Task: estimate the r2SCAN+rVV10 result for SrAuBi$_{2}$ in Cmcm.
Answer: mean atomic volume 30 A^3/atom

Q: What does r2SCAN+rVV10 give for LuBiSe$_{2}$ in R$\bar{3}$m?
A: The mean atomic volume is 29 A^3/atom.

Task: estimate the DFT-r2SCAN result for Y2MgZrO6 in P21/c.
Answer: mean atomic volume 12 A^3/atom

Task: estimate the DFT-PBEsol result for Ga$_{3}$Al$_{2}$P$_{2}$Bi$_{3}$ in R3m.
Answer: mean atomic volume 27 A^3/atom

Q: What does DFT-r2SCAN give for Sr$_{2}$Ag$_{2}$O$_{3}$ in P$\bar{1}$?
A: The mean atomic volume is 19 A^3/atom.

Task: estimate the SOGGA result for Hf$_{3}$TiCN$_{3}$ in Pm$\bar{3}$m.
Answer: mean atomic volume 11 A^3/atom

Task: estimate the DFT-r2SCAN result for BaSrBiSbO$_{6}$ in F$\bar{4}$3m.
Answer: mean atomic volume 15 A^3/atom

Task: estimate the DFT-r2SCAN result for Li$_{2}$CrCl$_{4}$ in C2/m.
Answer: mean atomic volume 19 A^3/atom
Experiment gives Li2CrCl4 (C2/c) a volume of 20.39 Å³/atom (diffraction).